SevenNet-0 (machine-learned potential) predicts that ZnS2C2Te6F6 (R-3) (remark: doubtful: it includes the strain energy of another functional's geometry) has a formation energy of -0.7 eV per atom.
BLYP gives rock-salt RbF (Fm-3m) a formation energy of -2.8 eV per atom. In experiments on it, the formation enthalpy is -558 kJ/mol (298 K, thermochemical tables).
PBE0 gives permingeatite (Cu3SbSe4) a formation energy of -0.3 eV per atom. When Cu3SbSe4 (I-42m) is measured, the formation enthalpy is -178.6 kJ/mol (powder, 298 K, EMF).
r²SCAN predicts that Cu1 In4 Mg5 (P4/mmm, tetragonal) has a formation energy of -0.1 eV per atom.